Computed values

Sr₂TiSiO₆ (space group P2₁2₁2₁)
functional: r2SCAN
mass density: 4.21 g/cm^3
ΔE vs. competing phases: 64 meV atom⁻¹
cohesion energy: 6.30 eV per atom

Ni3P (space group I-4)
functional: PET-OMAD, Reuss's bound at 300 K, on a structure that the potential relaxed and DFT didn't
incompressibility: 209 GPa
experiment: bulk modulus = 195 GPa (schreibersite, 298 K, isothermal, 3rd-order Birch-Murnaghan fit, powder and single-crystal data combined, synchrotron XRD compression)

Ta₀.₇Sc₀.₃O₂.₂/4H-SiC insulator-semiconductor interface
functional: r2SCAN
remark: a learned potential made the glass
insulator density: 6.110 g/cm^3
optical permittivity of the dielectric: 3.789

Co₅PdPt₂ (space group I4/mmm)
functional: r2SCAN
3d-projected local density of states at the Fermi level per eV per cobalt atom: 1.13
4d-projected local density of states at the Fermi level per eV per palladium atom: 0.32
5d-projected local density of states at the Fermi level per eV per platinum atom: 0.36

Sr₃CaTa₂O₉ (space group P2₁/c)
functional: r2SCAN
mean Bader effective charge QB of Sr: 1.63 e
mean Bader effective charge QB of Ca: 1.57 e
mean Bader effective charge QB of Ta: 2.97 e
mean Bader effective charge QB of O: -1.38 e

CaNb₂O₄ (space group Pbcm), p-type transport
functional: HSE06+SOC
largest ratio of power factor to scattering time at room temperature: 3.4 ×10¹⁰ W/(m K² s)
largest ratio of power factor to scattering time at 600 K: 9.2 ×10¹⁰ W/(m K² s)
largest ratio of power factor to scattering time at 900 K: 17 ×10¹⁰ W/(m K² s)

K₂InPuO₆ (space group Fm3̄m)
functional: r2SCAN+U
energy above the ground-state hull: 34 meV atom⁻¹
mass density: 6.16 g/cm^3

MoNi12Ge3 (space group P4/mmm)
functional: r2SCAN
Mo 4d PDOS per atom integrated over occupied states: 5.4
occupied Mo 4d band center relative to the Fermi level: -3.90 eV
Ni 3d PDOS per atom integrated over occupied states: 8.9
occupied Ni 3d band center relative to the Fermi level: -2.32 eV
Ge 4s PDOS per atom integrated over occupied states: 1.5
occupied Ge 4s band center relative to the Fermi level: -10.09 eV

Sr₂P₂S₆·10H₂O (space group P1̄)
functional: r2SCAN+rVV10
incompressibility: 28 GPa

PdMnO₂ (space group R3̄m)
functional: r2SCAN
cell volume per atom: 12 Å³/atom

Nb₂Po₄OCl₁₀ (space group P1̄)
functional: r2SCAN+rVV10
energy above the ground-state hull: 4 meV atom⁻¹
cohesion energy: 3.59 eV per atom
mass density: 4.85 g/cm^3
DFT+SOC formation energy: -1.295 eV per atom

LuMoO₄ (space group C2/c)
functional: r2SCAN+U
B/G: 2.20
compressional wave velocity: 5.97 km s⁻¹
transverse speed of sound: 3.18 km s⁻¹
vm: 3.55 km s⁻¹
characteristic Debye temperature Θ: 465 K
κph,min: 1.3 W/(m·K)

ordered Hf₀.₂Zr₀.₈ (space group Imma)
functional: r2SCAN
Vzz at the Hf nucleus: 7.81 ×10²¹ V/m²
asymmetry parameter of the electric field gradient at Hf: 0.47
magnitude of e²qQ/h at the Hf site: 637 MHz
Hf NQR frequency ν_NQR (highest line): 133 MHz

BaSrZrO₄ (space group I4mm)
functional: r2SCAN
no: 1.996
refractive index for polarisation parallel to the c-axis: 2.027

Al₄GaP₃As₂(010) surface (space group Cm), d_slab = 5.9 Å
functional: HSE06
surface electron affinity: 4.9 eV

YOCl (space group R3̄m), for T = 300 K
functional: r2SCAN+rVV10
lattice thermal conductivity κL: 13 W/(m·K)
κL (isotopically pure): 14 W/(m·K)
phonon thermal conductivity κph in grains of size 100 nm: 8.2 W/(m·K)
thermal diffusivity of the lattice: 7.3 mm²/s
volumetric specific heat at constant volume: 1.85 MJ/(m³ K)
heat-capacity-weighted phonon–phonon linewidth in per cent of frequency: 1.2

Ga₂(SeO₃)₃ (space group P6₃/m)
functional: r2SCAN
enthalpy of formation: -1.2 eV per atom
experiment: Ga2(SeO3)3 (phase not stated): formation enthalpy = -1823.7 kJ/mol (single crystal, 298.15 K, solution calorimetry)

Ti₂MnPt₂CuIn₂ (space group P4̄m2), keeping the Ti₂MnPt₂CuAl₂ lattice
functional: PBEsol
calculated band-gap energy: 0.0 eV

C₄H₈ErNO₈ (space group P2₁)
functional: r2SCAN+rVV10
incompressibility: 40 GPa

chalcopyrite CdSnP2 (space group I-42d), (103) surface
functional: r2SCAN+rVV10
surface energy γ: 0.8 J/m^2

manganotapiolite (MnTa₂O₆)
functional: r2SCAN+U
F_vib including zero-point energy at 50 K: 66 meV atom⁻¹
F_vib including zero-point energy at 100 K: 64 meV atom⁻¹
F_vib including zero-point energy at 200 K: 55 meV atom⁻¹
F_vib including zero-point energy at 298 K: 38 meV atom⁻¹
F_vib including zero-point energy at 600 K: -51 meV atom⁻¹
F_vib including zero-point energy at 1000 K: -223 meV atom⁻¹

C₁₆H₂₀Co₃N₁₄O₁₂ (space group P1̄)
functional: r2SCAN+rVV10
B/G: 2.03
compressional wave velocity: 4.38 km s⁻¹
transverse speed of sound: 2.39 km s⁻¹
vm: 2.66 km s⁻¹
characteristic Debye temperature Θ: 372 K
κph,min: 1.1 W/(m·K)

In₃PO₄ (space group P6₃), oxygen-site vacancy (V_O), growth environment in which the defect forms most readily, lattice site 2b (1/3, 2/3, 0.19)
functional: r2SCAN with HSE06 band edges
remark: further charges may be stable
energy of defect formation with the Fermi level at the gap centre: 1.30 eV

amorphous Ge30As20Te37S13
functional: r2SCAN with HSE06's shift
remark: a learned potential made the glass; this method failed a lab check: Tauc gap, between like materials
calculated Tauc band gap: 0.599 eV

ZnScTe (space group R3̄m)
functional: r2SCAN+rVV10
ratio of absorption cross-section to particle volume for a small sphere suspended in water at wavelengths of 400 to 700 nm: 11 μm²/μm³
ratio of absorption cross-section to particle volume for a small sphere suspended in water at wavelengths of 700 to 1350 nm: 5.1 μm²/μm³

KAgCdS₂ (space group P2/c)
functional: HSE06
calculated band-gap energy: 3.0 eV
experiment: KAgCdS2 (alloy, P-3m1): band gap = 1.92 eV (diffuse reflectance)

quartz (SiO₂) (space group P3₂21), aluminum substituting for silicon paired with boron substituting for silicon (Al_Si–B_Si)
functional: HSE06
remark: shallow levels aren't counted
minimum stable charge: -2 e

AlZrSc5Sn (space group Amm2)
functional: r2SCAN
D(E) averaged from about 0.2 eV below to about 0.2 eV above EF: 1.469 states/eV per atom

Cs4Rb2Zn2O5 (space group C2/m)
functional: r2SCAN
magnitude of e²qQ/h at the Zn site: 58.8 MHz
Zn NQR frequency ν_NQR (highest line): 17.5 MHz

GdSeO₃Cl(010) surface (space group Pnma), d_slab = 3.5 Å
functional: r2SCAN
maximum local spin moment: 6.898 Bohr magnetons

MgPdPtAu (space group Pmmm)
functional: r2SCAN
absorptive part of the interband relative permittivity at 0.5 eV: 31
absorptive part of the interband relative permittivity at 0.75 eV: 24
absorptive part of the interband relative permittivity at 1 eV: 18
absorptive part of the interband relative permittivity at 1.25 eV: 20
absorptive part of the interband relative permittivity at 1.5 eV: 22
absorptive part of the interband relative permittivity at 2 eV: 24

CsIF₆ (space group R3̄m)
functional: PBEsol
remark: doubtful: two programs disagree under PBEsol
cell volume per atom: 21 Å³/atom